TlEuMo2O8 (space group P4/nnc), at 300 K by r2SCAN => κL along a 1.0 W/(m·K), b-axis lattice thermal conductivity 1.0 W/(m·K), lattice part of the thermal conductivity along c 1.2 W/(m·K)
intermetallic Rh4Ir5 (space group #139) by r2SCAN => ΔEf -0.03 eV/atom
GaTeF (space group Pnnm), at 300 K by r2SCAN+rVV10 => cutoff frequency for 50% of the phonon heat transport in 100 nm grains 45 cm⁻¹, cutoff frequency for 90% of the phonon heat transport in 100 nm grains 96 cm⁻¹
pure-silica chabazite (silicon(IV) oxide) (space group #166) by r2SCAN => average volume per atom 22.0 Å3/atom; vs experimental value: SiO2 (P3221): volume 12.57 Å³/atom (diffraction)
ZrTaSb (zirconium tantalum antimonide) (space group #139) by r2SCAN => mean imaginary dielectric constant ε₂ due to interband transitions at wavelengths of 800 to 2500 nm 30
R-3 MgTiO3(01-12) on R-3c Al6Ge5(10-11) by r2SCAN+rVV10 => closest atomic contact across the interface 1.76 Å, interface dipole -1.20 eV
Bi5SiS5 (space group #12) by r2SCAN => ΔEf -0.13 eV/atom
intermetallic Ba4Cu3In (space group #25) by r2SCAN => ωp 2.48 eV, r.m.s. Fermi speed 2.85 ×10⁵ m/s, ρ0λ product 25.5 ×10⁻¹⁶ Ω m², smallest principal plasma frequency 1.62 eV, Drude plasma energy (maximum over directions) 2.97 eV, resistivity scaling figure of merit ρλ for the best axis 19.8 ×10⁻¹⁶ Ω m²
Ge23In17Se60 glass by r2SCAN+rVV10 (remark: a learned potential made the glass) => mass density 4.90 g cm⁻³
InGaO3 (indium gallium oxide) (space group #36) by r2SCAN+D3(BJ) => lowest zone-centre optic mode frequency (negative when imaginary) 73.01 cm⁻¹
intermetallic NiPdPtZn (space group #119) by r2SCAN => total DOS at the Fermi energy calculated with SOC 0.72 per eV per atom
orthorhombic AuSn4(010)/matlockite-type NdOCl(001) by r2SCAN+rVV10 => closest atomic contact across the interface 3.01 Å, interface dipole 0.15 eV
Ag3SF (space group #12) by r2SCAN => Ag–F nearest-neighbor distance 2.18 Å, Ag–S nearest-neighbor distance 2.42 Å
Zn3GaAlSe6 (zinc gallium aluminum selenide) (space group #146), Zn vacancy defect by r2SCAN with HSE06 band edges => charge-state transition level (+2/0) referenced to the VBM 0.01 eV, charge-state transition level (+2/0) under the CBM 2.57 eV, acceptor ionization energy (0/-1) 0.74 eV, charge-state transition level (0/-1) under the CBM 1.84 eV, charge-state transition level (-1/-2) referenced to the VBM 1.47 eV, charge-state transition level (-1/-2) under the CBM 1.11 eV
Y3Si5 (yttrium silicide) (space group #43) by r2SCAN => average energy of a set of vacancies 1.17 eV
K2Zn2Mo3O12 (potassium zinc molybdenum oxide) (space group #14) by r2SCAN => number of 3p electrons per potassium atom in filled states 6.0, occupied K 3p band center relative to the valence band maximum -10.98 eV, number of 3d electrons per zinc atom in filled states 9.9, occupied Zn 3d band center relative to the valence band maximum -3.85 eV, number of 4d electrons per molybdenum atom in filled states 3.4, occupied Mo 4d band center relative to the valence band maximum -3.66 eV
Ba4CuZn2Si20 (space group Ama2) by r2SCAN => Cu–Si nearest-neighbor distance 2.36 Å, nearest-neighbour Si–Si distance 2.37 Å, Zn–Si nearest-neighbor distance 2.45 Å, Ba–Si nearest-neighbor distance 3.30 Å
Th2S2SeH2 (space group #166), freestanding sheet, layer count 2 by r2SCAN+D3(BJ) => cleavage energy 0.32 J m⁻²
intermetallic Ti4MnIn3 (space group #123) by r2SCAN + spin-orbit coupling => Mn orbital moment for magnetization along the c axis 0.005 μB
CsPuVSe4 (cesium plutonium vanadium selenide) (space group #11) by r2SCAN+rVV10 => magnitude of CQ(V) 6.53 MHz, highest ν_NQR(V) 1.39 MHz
Ba2RhNpS6 (barium rhodium neptunium sulfide) (space group #12) by r2SCAN => Nv at 300 K 1.2e+20 per cm³, valence-band separation Ev1 − Ev2 within the VBM spin channel 0.00 eV, ΔE to VB top of opposite spin 0.23 eV
Li3Ca2USe6 (lithium calcium uranium selenide) (space group #12) by r2SCAN shifted to the HSE06 gap => refractive index at 589 nm for light polarized nearly perpendicular to the ab plane 2.63, refractive index nb at 589 nm 2.64, refractive index at 589 nm for light polarized at 9° to a 2.65
Ag3BiO3 (silver bismuth oxide) (space group #80), N atom occupying an O lattice site, Wyckoff site 8b, x = 0.04, y = 0.91, z = 0.66, at equilibrium with the host's decomposition phases by r2SCAN with HSE06 band edges => defect formation energy at the valence band maximum (q = +1) 4.20 eV, defect formation energy at the valence band maximum (q = 0) 4.20 eV, defect formation energy at the valence band maximum (q = -1) 5.29 eV
InGa3BSb5 (space group #160) by r2SCAN+SOC => ΔEf 0.01 eV/atom
CePtSi (cerium platinum silicide) (space group #109) by r2SCAN => average volume per atom 21.4 Å3/atom
dipotassium peroxide (KO) (space group #64), -1.5% uniaxial deformation along [100] by PBEsol => theoretical minimum direct band gap 2.567 eV
intermetallic CaScPd (space group #129) by r2SCAN => real part of the dielectric function at 633 nm -7.0, imaginary part of the dielectric constant at a wavelength of 633 nm 13
C20H20F6O4PS12 (space group #2) by r2SCAN+D3(BJ) => lattice constant a 5.676 Å, lattice parameter b 8.897 Å, c lattice constant 15.89 Å, ρ 1.925 g cm⁻³, mean nearest-neighbour distance 1.326 Å, minimum first-shell distance around H 1.085 Å; vs experimental value: a = 5.781, b = 9.22, c = 15.784 Å (single crystal, 293 K, single-crystal X-ray diffraction, on the paper's own axes)
Ba6AuN2 (barium gold nitride) (space group #12) by r2SCAN+rVV10 => average volume per atom 38.8 Å3/atom
C16H22O2 (space group #2) by r2SCAN+rVV10 => average volume per atom 8.2 Å3/atom
CdGe5O6, sheet by LDA => theoretical Eg 1.44 eV
Y4Sb3Te (space group #47) by r2SCAN+rVV10 => C44 28.2 GPa, C55 72.3 GPa, C66 28.3 GPa